PbCl2-type ThS2 (Pnma) by AM05 -> mean atomic volume 21.7 A^3/atom [experiment: volume 22.25 Å³/atom (diffraction)]
α-gallium(III) nitride, complex of Li replacing Ga and P replacing N by DFT-HSE06 (remark: Li_Ga–P_N can rearrange into a lower defect) -> M_tot (q = -1) 1 μ_B, M_tot (q = -2) 0 μ_B
orthorhombic Ba2MnTe3 (No. 62), neutral Te vacancy, Te-rich growth conditions by r2SCAN+rVV10 -> E_form 3.95 eV
rhombohedral Ba3S6ScY (No. 167) by r2SCAN+rVV10 -> specific isochoric heat capacity c_v at T = 298 K 0.347 J/g·K